C₄H₆DyFO₆ (C2/m) was studied in r2SCAN and r2SCAN+rVV10 (remark: has imaginary modes), where its electronic permittivity equals 2.59, its refractive index equals 1.61, its birefringence equals 0.175, its reflectance below the gap equals 0.055, its electronic polarisability equals 13.9 Å³ per formula unit and its highest polar longitudinal frequency equals 3545 cm-1.
GaInScY (F4̄3m) was studied in r2SCAN, where its absorption of a small sphere in water (400 to 700 nm) equals 13 μm²/μm³ and its absorption of a small sphere in water (700 to 1350 nm) equals 3.8 μm²/μm³.
Within r2SCAN+rVV10, C₂O₆Ta (P1̄) is found to have a density of 4.32 g/cm³, an energy above competing phases of 59 meV/atom and a cohesive energy of 6.50 eV/atom.
Within r2SCAN+rVV10 shifted to the HSE06 gap, AsPSnSr₂ (P2₁/m) is found to have a refractive index at long wavelengths of 3.06, an electronic permittivity of 9.34, a refractive index at 589 nm of 3.76, a birefringence at long wavelengths of 0.343, a birefringence at 589 nm of 0.715 and an onset of direct absorption at 1 per μm of 1.16 eV.
GaGeTe₂Y₄ (P2/m) was studied in r2SCAN+rVV10, where its mean Bader charge (Y) equals 1.68 e, its mean Bader charge (Ga) equals -1.87 e, its mean Bader charge (Ge) equals -2.06 e and its mean Bader charge (Te) equals -1.40 e.
Ti3P-type SiTa₃ was studied in r2SCAN, where its volume equals 17 Å³ per atom.
As measured, O3Te (R-3c) has a band gap of 3.25 eV (VF3-type rhombohedral (phase I, beta-O3Te), powder). Within HSE06, O₃Te (R3̄c) is found to have a calculated band gap of 2.9 eV.
Within r2SCAN, the (101) face of Cs₆O₇Sn₂ (P2₁/c) is found to have a surface energy of 0.2 J/m².